Simulation summary

CrCuK₂Se₄ (Fddd); HSE06; calculated minimum direct band gap 0.58 eV
AuO₄Re (Cmcm); HSE06; calculated minimum direct band gap 3.41 eV
mullite-type Al₂Bi₂Fe₂O₉; HSE06; calculated minimum direct band gap 4.11 eV; calculated SOC-corrected band gap 3.93 eV
ClH₄N (R3m); HSE06; calculated minimum direct band gap 6.33 eV
CoO₁₆P₄V₃ (P1); HSE06; calculated minimum direct band gap 1.73 eV
KRuCl6 (R-3); HSE06; calculated minimum direct band gap 1.84 eV
4H-S₂Sn; HSE06; calculated minimum direct band gap 2.39 eV; calculated SOC-corrected band gap 2.15 eV; calculated direct band gap with SOC 2.39 eV; vs expt.: band gap 2.22 eV (4-layer polytype, optical absorption); S2Sn (CdI2 type (C6), P-3m1): smallest direct gap 2.88 eV (direct transition, optical absorption)
C₂₂H₂₄CuN₁₄O₆ (P1̄); HSE06; calculated minimum direct band gap 3.80 eV
CuLiP₂Sr₂ (P6̄m2); HSE06; calculated minimum direct band gap 1.49 eV; calculated SOC-corrected band gap 1.32 eV
Al₃GaSb₄ (P4̄3m); r2SCAN+rVV10; calculated minimum direct band gap 0.98 eV; calculated SOC-corrected band gap 0.56 eV
Ba2AlUO6 (Fm-3m); HSE06; calculated minimum direct band gap 4.18 eV
CuSe₆Y₃ (P2₁/m); HSE06; calculated minimum direct band gap 1.47 eV; calculated SOC-corrected band gap 1.46 eV
AlMg₂N₄Ta (Pmn2₁); r²SCAN; calculated minimum direct band gap 4.09 eV; calculated SOC-corrected band gap 3.87 eV
EuMg2Bi2 (P-3m1); HSE06; calculated minimum direct band gap 1.04 eV; vs expt.: band gap 0.3 eV (powder, thermal gap from Arrhenius fit of intrinsic resistivity)
corundum-type In₂O₃ (R3̄c); HSE06; calculated minimum direct band gap 2.78 eV; theoretical density 7.27 g/cm3; decomposition energy (negative if stable) 26 meV per atom; vs expt.: density 7.31 g/cm³ (rhombohedral, calculated from the unit cell); In2O3 (cubic bixbyite, Ia-3): band gap 2.9 eV
GdKPo₂ (R3̄m); HSE06; calculated minimum direct band gap 1.64 eV; calculated SOC-corrected band gap 0.95 eV
Br₆CaNp (C2/m); HSE06; calculated minimum direct band gap 3.00 eV
LiSrNpO5 (C2/c); HSE06; calculated minimum direct band gap 3.06 eV; calculated SOC-corrected band gap 2.69 eV; calculated direct band gap with SOC 2.69 eV
Y5AgSe8 (F-43m); r2SCAN+rVV10; calculated minimum direct band gap 2.00 eV
rock-salt CrN (Fm-3m), on the r2SCAN structure; G0W0@r2SCAN; calculated minimum direct band gap 1.14 eV
Be2CON2 (P63/mmc); r2SCAN+rVV10; calculated minimum direct band gap 3.64 eV
CaFS₂Sb (P4/nmm); r2SCAN+rVV10; calculated minimum direct band gap 0.09 eV; calculated SOC-corrected band gap 0.00 eV
Fe₂O₁₆P₄Pb₃ (P2₁/c); r2SCAN+U; calculated minimum direct band gap 2.69 eV; calculated SOC-corrected band gap 2.64 eV
KNpS2 (R-3m); r2SCAN+rVV10; calculated minimum direct band gap 0.55 eV; calculated SOC-corrected band gap 0.20 eV
O₉Ta₃Y (P2₁/m); GW (G0W0@r2SCAN); calculated minimum direct band gap 5.38 eV; renormalisation factor Z at the valence-band maximum 0.75; Z(CBM) 0.81; calculated SOC-corrected band gap 5.20 eV; calculated direct band gap with SOC 5.33 eV
IrSe2 (Pnma), on the r2SCAN structure; DD-RSH-CAM; calculated minimum direct band gap 0.84 eV
La₂MgPtSe₅ (P2₁/c); r2SCAN+rVV10; calculated minimum direct band gap 0.94 eV
Mg7Mo8O30(O2) (C2); r2SCAN+U; calculated minimum direct band gap 2.62 eV
YVPt2Sn2 (Pmn21); HSE06; calculated minimum direct band gap 1.19 eV; calculated SOC-corrected band gap 0.79 eV; calculated direct band gap with SOC 1.15 eV
anatase O₂Ti (I4₁/amd); r²SCAN; calculated minimum direct band gap 2.87 eV; vs expt.: smallest direct gap 3.5 eV (anatase)
Ge₂P₆Sr₅ (Pbam); HSE06; calculated minimum direct band gap 0.67 eV; calculated SOC-corrected band gap 0.65 eV
CdCsF₆Rh (Imma); HSE06; calculated minimum direct band gap 3.36 eV; calculated SOC-corrected band gap 3.31 eV